DFT results

Hf4SiC2S (space group P-6m2) by DFT (r2SCAN) => N(E_F) with SOC 0.37 per eV per atom, E_coh with spin-orbit coupling 7.02 eV/atom
C4H9CuNO3 (space group P2_1/c, No. 14) by r2SCAN+rVV10 => principal component of the electric field gradient at the nitrogen site -5.41 ×10²¹ V/m², asymmetry parameter η of the N EFG tensor 0.53, magnitude of e²qQ/h at the N site 2.67 MHz, highest ν_NQR(N) 2.36 MHz, principal component of the electric field gradient at the copper site -9.13 ×10²¹ V/m², asymmetry parameter η of the Cu EFG tensor 0.11
SmCuW2O8 (space group P-1, No. 2) by DFT (r2SCAN) => maximum polar LO phonon wavenumber 956 cm^-1
MnP4O11 (space group P2_1/c, No. 14) by r2SCAN+U => volume per atom 13.9 Å³/atom [observed: volume = 13.73 Å³/atom (diffraction)]